## CoNi2Cu2 (R-3m)
DFT-r2SCAN results
density: 9.24 g/cm³
energy above competing phases: 25 meV/atom
cohesive energy: 4.35 eV/atom
states at Fermi level: 0.74 per eV per atom

## ScPd2Sb (I4/mmm)
PET-MAD-S 1.6 (machine-learned potential) results
elastic constant C44: 45.17 GPa
Poisson's ratio (Hill average): 0.380
longitudinal speed of sound in a polycrystal: 4.135 km/s
transverse speed of sound in a polycrystal: 1.822 km/s
elastic Debye temperature: 234.9 K

## NH4Cl (P-43m)
revTPSS results
formation energy: -0.5 eV/atom
lab value: NH4Cl (cubic, Pm-3m): formation enthalpy = -315.4 kJ/mol (293 K)

## wurtzite GaN (P63mc), Sb on Ga's site, in the growth that favours it most
r2SCAN with HSE06 band edges results
remark: further charges may be stable
formation energy with Fermi level at valence band top (charge +2): -0.24 eV
formation energy with Fermi level at valence band top (charge +1): 2.22 eV
formation energy with Fermi level at valence band top (charge 0): 5.01 eV

## rubidium sodium hydride RbNa2H3 (Immm)
N12-SX results
calculated band gap: 4.1 eV

## sodium bromide NaBr (P6_3/mmc), pressurized to 3 GPa
DFT-PBEsol results
hole mass (harmonic mean over directions): 0.918 m_e

## lanthanum nickel phosphide La2NiP2 (I4/mmm)
DFT-PBEsol results
lowest optical phonon at the zone centre (negative if imaginary): 56.66 cm⁻¹

## barium scandium aluminum oxide Ba6Sc2Al4O15 (P2/c), vacancy on the O sublattice, on the 4g position, fractional coordinates 0.32, 0.18, 0.69
DD-RSH-CAM results
remark: further charges may be stable
transition level above valence band (+2/0): 4.58 eV
transition level below conduction band (+2/0): 2.33 eV
transition level above valence band (0/-1): 6.02 eV
transition level below conduction band (0/-1): 0.89 eV
transition level above valence band (-1/-2): 6.33 eV
transition level below conduction band (-1/-2): 0.58 eV

## pyrochlore Dy2Sn2O7
DFT-r2SCAN results
formation energy: -2.9 eV/atom
lab value: formation enthalpy = -3072 kJ/mol (drop solution calorimetry with the oxides' enthalpies)

## cobalt nickel ruthenium silicide CoNi4Ru2Si4 (P3m1)
DFT-PBEsol results
density of states within about 0.4 eV of the Fermi level: 0.747 states/eV per atom

## Ta8NiC4S8 (R-3m), +0.5% (0001) biaxial strain
PET-OMat-S (machine-learned potential) results
energy relative to the unstrained cell: 0.716 meV/atom
mean in-plane stress, positive in tension: 1.486 GPa

## zirconium tin carbide Zr7Sn2C6 (P-3m1)
DFT-r2SCAN results
bulk modulus: 169 GPa

## Co2Pt4AuCu (P4mm)
DFT-PBEsol results
density of states within about 0.2 eV of the Fermi level: 0.883 states/eV per atom
spin polarisation near the Fermi level: -47.64 %
shear modulus (Hill average): 81.81 GPa
Young's modulus (Hill average): 220.1 GPa
elastic constant C11: 407.4 GPa
elastic constant C12: 129.4 GPa

## Hf3ZrC2Sb2 (P3m1)
DFT-r2SCAN results
states at the Fermi level: 0.44 per eV per atom

## Cd2PI (I-42d)
Boltzmann equation in r2SCAN results
share of the lattice thermal conductivity that is tunnelling between modes at 300 K by the Boltzmann equation in r2SCAN: 16.86 %
ratio of the best direction's lattice thermal conductivity to the worst's at 300 K by the Boltzmann equation in r2SCAN: 1.13
lattice thermal conductivity in its worst direction at 300 K by the Boltzmann equation in r2SCAN: 0.66 W/(m K)
mean width of the phonons, as a share of their frequency, at 300 K by the Boltzmann equation in r2SCAN: 5.28 %
mean lattice thermal conductivity at 300 K by the Boltzmann equation in r2SCAN: 0.69 W/(m K)

## intermetallic WCu2 (P6/mmm)
MACE-MPA-0 (machine-learned potential) results
formation energy: 0.3 eV/atom